When ThPI [Pmmn] is calculated with r2SCAN+D4, the density is 5.61 g cm⁻³ and the energy above the convex hull of competing phases is 132 meV per atom.
When HgUO4 [Cmmm] is calculated with DFT (r2SCAN), the rigidity modulus is 26 GPa and the E is 71 GPa.
When fcc Re is calculated with rev-vdW-DF2, the V/N is 14.8 A^3/atom. Measurements on Re (P63/mmc) find a volume of 14.71 Å³/atom (diffraction).
When ordered BaHf0.5Ti0.5O3 [Fm-3m] is calculated with DFT (r2SCAN), the theoretical electronic band gap is 2.94 eV. Experiment gives BaHf0.5Ti0.5O3 (alloy, amorphous) an optical gap of 4.6 eV (film, direct allowed transition fit, spectroscopic ellipsometry).